First-principles data

## Ba2Ru3O9(OH) [P212121]
r2SCAN meta-GGA results
shortest O–H distance: 0.97 angstrom
shortest Ru–O distance: 1.81 angstrom
shortest Ba–O distance: 2.69 angstrom

## Sc2HfN2 [R-3m]
r2SCAN meta-GGA results
remark: metallic, and in good metals electrons carry most of the heat
κ_e at 300 K (Wiedemann–Franz, PBEsol): 27 W/m·K
ratio of bulk modulus to shear modulus: 2.07
v_l: 5.82 km/s
speed of sound (transverse waves): 3.15 km/s
Debye velocity: 3.52 km/s
Debye temperature T_D: 433 K
glass limit of κ_lat: 1.2 W/m·K

## Ga2TiZr2 [P4/mbm]
r2SCAN meta-GGA results
second-order elastic constant C11: 209 GPa
second-order elastic constant C12: 66.1 GPa
second-order elastic constant C13: 86.7 GPa
second-order elastic constant C33: 173 GPa
second-order elastic constant C44: 105 GPa
second-order elastic constant C66: 86.2 GPa

## Al4GeSnO10 [Amm2]
rigid-ion Morse (force field) results
B_0: 202 GPa

## ZrCa2O4 [Pbam], (100)-oriented surface, 11.4 Å slab
r2SCAN meta-GGA results
E_surf: 1.49 J/m^2

## Al2MgGeO6 [P21/c]
r2SCAN meta-GGA results
B_0: 167 GPa

## LiCmW2O8 [P-1]
r2SCAN meta-GGA results
average electron effective mass: 8.90 m0

## Co4TiZr [F-43m], (211)-oriented surface
r2SCAN meta-GGA results
E_surf: 2.48 J/m^2

## Zn2Ag7Mg3 [I4/mmm]
r2SCAN meta-GGA results
Ag 4d contribution to N(E_F) in states per eV per Ag atom: 0.035
Zn 3d contribution to N(E_F) in states per eV per Zn atom: 0.005

## AlCo2 [P-3m1]
r2SCAN meta-GGA results
ΔE_f: -0.32 eV atom⁻¹

## RuCoMn6 [Cmmm], (201)-oriented surface
r2SCAN meta-GGA results
E_surf: 2.24 J/m^2

## C14 TiZn2 [P63/mmc]
r2SCAN meta-GGA results
cell volume per atom: 14.8 A^3/atom
experiment: volume 15.19 Å³/atom (diffraction)

## RhNiF6 [P312]
r2SCAN+U results
cell volume per atom: 11.5 A^3/atom

## Zn9LaCa2 [R-3m]
r2SCAN meta-GGA results
distance between nearest zinc atoms: 2.62 angstrom
shortest Ca–Zn distance: 3.17 angstrom
shortest La–Zn distance: 3.17 angstrom

## Na4ZnAs2 [R-3m], -2.4% biaxial strain in the (0001) plane, other dimensions held
HSE06 hybrid DFT results
remark: without LO-TO splitting
top zone-centre optical mode: 333 cm^-1

## RbNH2SO3 [Pbca]
r2SCAN meta-GGA results
E(VB) − E(VB−1): 0.00 eV

## Ir2CaSi2 [I4/mmm]
r2SCAN meta-GGA results
absorption cross section per unit volume of a small sphere in water from 400 to 700 nm: 20 μm²/μm³
absorption cross section per unit volume of a small sphere in water from 700 to 1350 nm: 6.3 μm²/μm³

## SnMnLi2Cl6 [R3]
r2SCAN+U results
average electron effective mass: 2.40 m0

## CaF2 [Fm-3m], La on Ca's site next to interstitial F
PBE0 results
remark: the host may rearrange around La_Ca–F_i(-1)
binding energy E_b for La_Ca[0] + F_i[−] → (La_Ca–F_i)[−] (positive means attraction): 0.44 eV

## Ti7Rh [Immm]
r2SCAN meta-GGA results
shear modulus G: 48 GPa

## Fe3ZrGe2 [Pmmn]
r2SCAN meta-GGA results
ΔE_f: -0.29 eV atom⁻¹

## V2MoS8 [Cmm2], at 1 GPa
PBEsol+DMFT results
largest paramagnetic-state d-shell local moment at long times: 0.168 Bohr magnetons
largest instantaneous d-shell moment m_inst: 1.739 Bohr magnetons
mass enhancement factor: 1.095

## orthorhombic magnesium silicon nitride, Yb substituting for Mg (Yb_Mg), growth conditions giving the lowest defect formation energy
r2SCAN with HSE06 band edges results
formation energy for E_F in the middle of the band gap: 0.96 eV

## MgZnTe2 [Pmc21]
r2SCAN+rVV10 results
DOS effective mass m_d* of the conduction band: 0.18 m0
N_c at 300 K: 2e+18 per cm³
ΔE to next CB: 0.30 eV
m_h: 0.94 m0
density-of-states mass m_d* for holes: 1.2 m0
effective density of states at the valence band edge at 300 K: 3.3e+19 per cm³

## C16H16Cl2N4O6 [P-1]
r2SCAN+rVV10 results
mean Bader charge on carbon atoms: 0.51 e
mean Bader charge on hydrogen atoms: 0.37 e
mean Bader charge on oxygen atoms: -1.24 e
mean Bader charge on nitrogen atoms: -1.29 e
mean Bader charge on chlorine atoms: -0.75 e

## SiC (carborundum) [Cm]
DFT-LDA results
remark: doubtful: it includes the strain energy of another functional's geometry
ΔE_f: 0.49 eV atom⁻¹
experiment: SiC (3C, F-43m): formation enthalpy -62.7 kJ/mol (298 K)

## KCaCrF6 [P-31c]
r2SCAN+U results
Ca NQCC (absolute value): 3.20 MHz
highest-frequency Ca NQR line: 0.685 MHz
electric field gradient V_zz at Cr: 0.42 ×10²¹ V/m²
asymmetry parameter of the electric field gradient at Cr: 0.00
Cr NQCC (absolute value): 1.54 MHz
highest-frequency Cr NQR line: 0.768 MHz

## Bi3Hf2Cu [P-4m2], Hg substituting for Cu (Hg_Cu), 1 out of 4
r2SCAN meta-GGA results
mean density of states in a window of roughly ±0.4 eV centred on E_F: 0.524 states/eV per atom

## pyrochlore V2Dy2O7
r2SCAN+U results
local magnetic moment on V excluding 4f moments: 0.85 Bohr magnetons

## OsNaF6 [R-3m]
HSE12 results
cell volume per atom: 14.3 A^3/atom

## V12RhSn3 [Pmmm]
r2SCAN meta-GGA results
density of states at the Fermi level: 0.90 per eV per atom

## CaFeSiO4·H2O [Cc]
r2SCAN+U results
calculated band gap E_g: 2.68 eV